Calculated properties

compound & symmetry & case & method & remark & result & experimental value \\
\hline
TiGa$_{4}$InSc$_{3}$ZnO$_{15}$ & P2$_{1}$, no. 4 & - & r2SCAN, of the electrons alone, at long wavelengths & - & birefringence 0.043; refractive index 2.100 & - \\
antifluorite Na2S & Fm-3m & O on S's site & r2SCAN with HSE06 band edges & - & emission width at 300 K (electron capture at charge +1) 0.53 eV & - \\
vanadium gold antimonide V$_{6}$AuSb & Pm$\bar{3}$, no. 200 & - & r2SCAN & - & quadrupole coupling size (Sb) 30.2 MHz; highest NQR line (Sb) 9.06 MHz & - \\
half-Heusler NiErSb & F$\bar{4}$3m, no. 216 & - & r2SCAN & - & elastic constant (C11) 213 GPa; elastic constant (C12) 48.3 GPa; elastic constant (C44) 57.4 GPa & - \\
Ga2Al & C2/m & - & r2SCAN & - & shear modulus 28.4 GPa; Young's modulus 75.2 GPa; Poisson ratio 0.32; density 5.40 g/cm³; hydrostatic bulk modulus 70.4 GPa; universal anisotropy index 0.26 & - \\
SrNa$_{2}$SiS$_{4}$ & I$\bar{4}$2m, no. 121 & - & HSE06 & - & calculated least direct gap 4.20 eV & SrNa2SiS4 (R3c): band gap 3.87 eV (powder, 295 K, diffuse reflectance) \\
1L-YOBr/1L-BiClTe & - & - & r2SCAN+rVV10 & - & binding energy 10.3 meV/Å²; spacing 3.68 Å; interface dipole -0.0716 eV & - \\
CoPd intermetallic & Pmma, no. 51 & -1.5% biaxial strain in the (001) plane & PBEsol+SOC & - & density of states within about 0.2 eV of the Fermi level 1.037 states/eV per atom; largest spin moment on one atom 1.880 μB; largest orbital moment on one atom, in size 0.083 μB & unstrained CoPd (phase not stated): ordered moment 2 μB (for Co, neutron diffraction) \\
tantalum selenide TaSe$_{5}$ & Cmcm, no. 63 & - & r2SCAN+rVV10 & - & mean Bader basin volume (Ta) 12.8 Å³; mean Bader basin volume (Se) 26.9 Å³ & - \\
potassium titanium hydride K$_{2}$TiH$_{5}$ & P4/mmm, no. 123 & - & HISS & doubtful: the run may have ended in a false, metastable or unconverged electronic or spin state & largest spin moment on one atom 0.562 μB & - \\
FeNiPt intermetallic & Amm2, no. 38 & - & r2SCAN & - & states at the Fermi level per eV per atom of its element (Fe 3d) 0.74; states at the Fermi level per eV per atom of its element (Ni 3d) 0.52; states at the Fermi level per eV per atom of its element (Pt 5d) 0.24 & - \\
SrYRu2Si2 & P4mm & - & r2SCAN & - & resistivity times mean free path along worst axis 22.9 ×10⁻¹⁶ Ω m² & - \\
AgGaSnSe4 & I-4 & - & r2SCAN+rVV10 & - & hole mass (in the ab plane) 0.73 m_e; hole mass (along c) 0.89 m_e & - \\
rubidium protactinium plutonium sulfide Rb$_{4}$PaPu$_{3}$S$_{8}$ & R$\bar{3}$m, no. 166 & - & HSE06 & - & calculated band gap 0.00 eV & - \\
RhCu$_{5}$ intermetallic & P4/mmm, no. 123 & (110) surface plane, 7.3 Å film & vdW-DF-cx & - & work function 4.75 eV & - \\
Y$_{4}$ZnGa$_{3}$ intermetallic & Imm2, no. 44 & - & r2SCAN & - & resistivity times mean free path along worst axis 69.2 ×10⁻¹⁶ Ω m²; spin polarisation of current 7 % & - \\
MgCuAu6 & P4/mmm & - & r2SCAN & - & plasma frequency 7.40 eV; rms Fermi velocity 11.0 ×10⁵ m/s; resistivity times mean free path 10.2 ×10⁻¹⁶ Ω m²; lowest plasma frequency 7.40 eV; highest plasma frequency 7.42 eV; resistivity times mean free path along best axis 10.2 ×10⁻¹⁶ Ω m² & - \\
Sr2Fe3O5 & Cmmm & - & r2SCAN+rVV10 & - & energy of formation -2.04 eV per atom & - \\
zinc-blende Ge$_{0.5}$Si$_{0.5}$ & - & interstitial arsenic atom & r2SCAN with HSE06 band edges & - & unpaired electrons (charge +1) 0.00; unpaired electrons (charge 0) 1; unpaired electrons (charge -1) 0.00 & - \\
tantalum oxide Ta$_{2}$O$_{5}$ & Pmmn, no. 59 & at 300 K & r2SCAN & - & lattice thermal conductivity 11 W/(m K); isotopically pure lattice thermal conductivity 11 W/(m K); lattice thermal conductivity in 100 nm grains 8.7 W/(m K); lattice thermal diffusivity 4.8 mm²/s; isochoric heat capacity 2.28 MJ/(m³ K); heat capacity weighted anharmonic linewidth percent of frequency 2.7 & Ta2O5 (phase not stated): thermal conductivity 0.2 W/(m K) (thin film coating, photothermal displacement) \\
BaNiSn & C2/m & - & r2SCAN & - & elastic constant (C46) 5.9 GPa & - \\
Ca3Hf2Te7 & I4/mmm & - & PBEsol & - & calculated band gap 0.00 eV & - \\
monoclinic HfO$_{2}$ & - & pair made of a strontium atom occupying a hafnium lattice site and a silicon atom occupying a hafnium lattice site & PBE0 & some electrons of Si_Hf–Sr_Hf(-4) may be the host's own & transition level above valence band (-2/-4) 5.85 eV & - \\
aluminum titanium nitride AlTi$_{4}$N$_{3}$ & P6$_{3}$/mmc, no. 194 & - & HSE06 + spin-orbit coupling & - & undoped Seebeck coefficient (a, 600 K) -27 μV/K; undoped Seebeck coefficient (a, 900 K) -48 μV/K & - \\
silver manganese sulfide Ag$_{2}$Mn$_{3}$S$_{6}$ & C2/m, no. 12 & at 300 K & r2SCAN & - & frequency below which heat is carried in 100 nm grains (50%) 115 cm-1; frequency below which heat is carried in 100 nm grains (90%) 257 cm-1 & - \\
rock-salt SrSe & - & - & vdW-DF3-opt2 & - & energy of formation -2.14 eV per atom & formation enthalpy -395.8 kJ/mol (single crystal, 298.15 K, re-evaluated from original calorimetric data, solution calorimetry) \\
InAs (110) with a WC (10$\bar{1}$0) overlayer & - & - & r2SCAN+rVV10 & this method failed a lab check: work of separation & work of separation 1.64 J/m² & - \\
C$_{14}$H$_{13}$N$_{3}$O$_{7}$Zn & P$\bar{1}$, no. 2 & - & r2SCAN+rVV10 & - & electrons per atom (filled shells, C 2p) 2.7; band centre from the valence band top (filled shells, C 2p) -5.16 eV; electrons per atom (filled shells, O 2p) 4.7; band centre from the valence band top (filled shells, O 2p) -4.08 eV & - \\
BeCu$_{2}$SiTe$_{4}$ & I$\bar{4}$2m, no. 121 & - & a fit to the RPA's screening (on r2SCAN's bands) & - & inverse range of the screening 1.21 Å⁻¹ & - \\
cobalt nickel silicide CoNiSi & Pnma, no. 62 & - & r2SCAN & - & log moment slope with log volume 1.96; hydrostatic bulk modulus 208 GPa & - \\
ordered K$_{0.5}$Li$_{0.5}$SnCl$_{3}$ & P1, no. 1 & - & r2SCAN+rVV10 & - & mean electron mass 0.89 electron masses & - \\
zirconium iron germanide Zr$_{2}$Fe$_{3}$Ge & P6$_{3}$/mmc, no. 194 & - & PBEsol+DMFT at 600 K with a fixed double counting & - & magnetic ions' share of the states at the poorer edge of the gap by DMFT, taken as 0 if there is no gap or a wide band sets it 0.00 %; mean lasting moment of the Fe atoms by DMFT 1.15 μB & - \\